DFT results

RbPuGeS3 [P21/m] was studied in hybrid DFT (HSE06), where its computed band gap equals 1.4 eV.
Within DFT (r2SCAN), LiTiO2 [I4_1/amd, no. 141] is found to have a formation energy of -2.9 eV per atom.
Mg2Rh2Al [P4/mbm, no. 127] was studied in DFT (r2SCAN), where its formation energy equals -0.7 eV per atom.
Within WC, Pb2BiNbO6 [C2/m] is found to have a mean electron effective mass of 0.44 electron masses.
Within r2SCAN+rVV10, CoRuSe2 [P-4m2, no. 115] is found to have an interband ε2 (3 eV) of 9.8 and an interband ε2 (5 eV) of 4.1.
Within vdW-DF3-opt2, heazlewoodite (Ni3S2) is found to have a volume of 13 Å³ per atom. Experiment gives it a volume of 13.50 Å³/atom (diffraction).
YMo2Al4 [I4/mmm] was studied in DFT (r2SCAN), where its nearest neighbours (Al–Al) equals 2.61 Å, its nearest neighbours (Mo–Mo) equals 2.67 Å and its nearest neighbours (Y–Al) equals 2.91 Å.
Within SOGGA, InGa3As3Sb [P3m1, no. 156] is found to have a shear modulus (Hill average) of 31.19 GPa, a Young's modulus (Hill average) of 80.02 GPa, an elastic constant C11 of 104.4 GPa, an elastic constant C12 of 45.03 GPa, an elastic constant C13 of 31.06 GPa and an elastic constant C33 of 130.6 GPa.
Ni(111) on KBr(001) (rock salt structure) was studied in r2SCAN+rVV10, where its spacing equals 2.79 Å.
LiLuSi [F-43m] was studied in DFT (r2SCAN), where its computed band gap equals 0.0 eV.
Within r2SCAN+rVV10, Mg3CdTe4 [P-4m2, no. 115] is found to have a shear modulus of 13 GPa and a Young's modulus of 36 GPa.
Within r2SCAN+U, NiAlO(AsO4) [P-1, no. 2] is found to have a volume of 10 Å³ per atom.
Within DFT (r2SCAN), the (110) surface of Al2GeO5 [Cmcm] (ending in 2 O over O) is found to have an outer atoms move out from slab middle (O) of 0.00 Å.
Within r2SCAN+rVV10, C16H12Cl2N2S3 [C2/c] is found to have a formation energy of 0.0 eV per atom.
Within DFT (r2SCAN), SrNbIr [P4/nmm, no. 129] is found to have an interband ε2 (3 eV) of 12 and an interband ε2 (5 eV) of 8.9.
The H interstitial in BaPr2Sc2O7 [P4_2/mnm, no. 136] (in the growth that favours it most) was studied in r2SCAN with HSE06 band edges (remark: further charges may be stable), where its formation energy with Fermi level at valence band top (charge +1) equals -1.85 eV and its formation energy with Fermi level at valence band top (charge -1) equals 4.54 eV.
Within DFT (r2SCAN), Mn3Ga2Al2 [Cmmm] is found to have a largest atomic moment of 3.23 μB, a magnetisation of 0.38 T, a size of the spin polarisation at Fermi level of 1 % and a lead of parallel spins over the best other order of -36 meV per magnetic atom.
V3NiAl [P2_1/m, no. 11] was studied in DFT (r2SCAN), where its formation energy equals -0.3 eV per atom.
Within r2SCAN+U, Ba3Cu2O4F2 [I4/mmm, no. 139] is found to have an energy above hull of 20 meV/atom and a density of 6.17 g/cm³.
Within DFT (r2SCAN), SrB2S4 [Cccm, no. 66] is found to have a lowest optical phonon at the zone centre (negative if imaginary) of 53.80 cm⁻¹, a mean lattice thermal conductivity at 300 K of 8.531 W/(m K) and a mean lattice thermal conductivity at 300 K with a single isotope of each element of 8.810 W/(m K).
Within r2SCAN+rVV10 shifted to the HSE06 gap, C10H12Cl2N4O2Zn [P-1, no. 2] is found to have a refractive index at 589 nm (at 56° from c) of 1.56, a refractive index at 589 nm (at 36° from b) of 1.87 and a refractive index at 589 nm (at 35° from c) of 1.90.
Within r2SCAN+rVV10, TiSe2 [R-3m, no. 166] is found to have a plasma frequency of 1.61 eV, a rms Fermi velocity of 3.53 ×10⁵ m/s, a resistivity times mean free path of 79.2 ×10⁻¹⁶ Ω m², a lowest plasma frequency of 0.45 eV, a highest plasma frequency of 1.95 eV and a resistivity times mean free path along best axis of 56.4 ×10⁻¹⁶ Ω m². Experimentally, TiSe2 (P-3m1) has a plasma energy of 0.992 eV (single crystal, in the basal plane, 300 K, Drude-Lorentz fit to infrared reflectance).
Within a learned potential, amorphous (Al2O3)0.5(La2O3)0.5 is found to have a density of 4.819 g/cm³, a number density of 67.84 atoms/nm³ and a mean coordination of the cations of 5.532.
Within HSE06 + SOC, holes in the valence band of Ca2Hf3O8 [C2/m, no. 12] is found to have a Seebeck coefficient at 600 K (doping 1e+18 per cm³) of 800 μV/K, a Seebeck coefficient at 600 K (doping 1e+19 per cm³) of 601 μV/K, a Seebeck coefficient at 600 K (doping 1e+20 per cm³) of 403 μV/K and a Seebeck coefficient at 600 K (doping 1e+21 per cm³) of 204 μV/K.
Within Boltzmann equation in the hybrid HSE06, Mg2Si5N8 [Cc, no. 9] is found to have a share of the lattice thermal conductivity that is tunnelling between modes in HSE06 at 300 K of 7.10 %, a ratio of the best direction's lattice thermal conductivity to the worst's at 300 K by the Boltzmann equation in HSE06 of 1.70, a lattice thermal conductivity in its worst direction at 300 K by the Boltzmann equation in HSE06 of 7.96 W/(m K), a mean width of the phonons, as a share of their frequency, in HSE06 at 300 K of 1.2 % and a mean lattice thermal conductivity at 300 K by the Boltzmann equation in HSE06 of 10.61 W/(m K).
Within hybrid DFT (HSE06), a neutral Sn-on-Mg antisite in Mg2YSnN [P4/mmm] (30-atom cell) is found to have a density of states within about 0.4 eV of the Fermi level of 0.089 states/eV per atom.
Within DFT (r2SCAN), Hf4NbIr3 [I4/mmm, no. 139] is found to have a mean Bader charge (Hf) of 1.52 e, a mean Bader charge (Nb) of -0.28 e and a mean Bader charge (Ir) of -1.93 e.
Zr5In2Cd [I4/mmm] was studied in PET-OMat-S (machine-learned potential), where its formation energy equals -0.2 eV per atom.
BaCaAsF [P4/nmm, no. 129] was studied in hybrid DFT (HSE06), where its lattice constant a equals 4.746 Å, its lattice constant c equals 9.577 Å, its density equals 4.178 g/cm³, its mean distance to the nearest neighbour equals 2.804 Å and its shortest distance between two atoms equals 2.688 Å.
Pd5TlAs [P4/mmm, no. 123] was studied in PBEsol + SOC, where its electron phonon coupling lambda equals 0.11, its three lowest branches share of lambda equals 27 %, its superconducting temperature equals 0.00 K, its superconducting temperature anisotropic equals 0.00 K, its Sommerfeld coefficient with phonon enhancement equals 2.7 mJ/(K² mol of formula units) and its states of both spins at Fermi level equals 0.15 per eV per atom.
Within HISS, Co2Ni2Cu3 [Imm2, no. 44] (at 16 GPa) is found to have a density of states within about 0.2 eV of the Fermi level of 0.283 states/eV per atom, a spin polarisation near the Fermi level of -30.24 % and a largest spin moment on one atom of 2.201 μB.
LuAg(SO4)2 [P2_1/m, no. 11] was studied in DFT (r2SCAN), where its formation energy equals -1.9 eV per atom.